Measured properties

| formula | conventional cell volume, measured |
|---|---|
| NaVH2O2F4 (Pna21, 40 atoms per cell, 100 K, diffraction) | 453.1 Å³, or 11.33 Å³ per atom |
| Li3PO4 (Pnma, 32 atoms per cell, diffraction) | 317.7 Å³, or 9.93 Å³ per atom |
| V2O5 (alpha, orthorhombic layered, Pmmn, 14 atoms per cell, Pmnm setting, X-ray diffraction) | 179.3 Å³, or 12.81 Å³ per atom |
| TiAl3 (metastable L1_2, AuCu3 type, Pm-3m, 4 atoms per cell, made by mechanical alloying) | 62.43 Å³, or 15.61 Å³ per atom |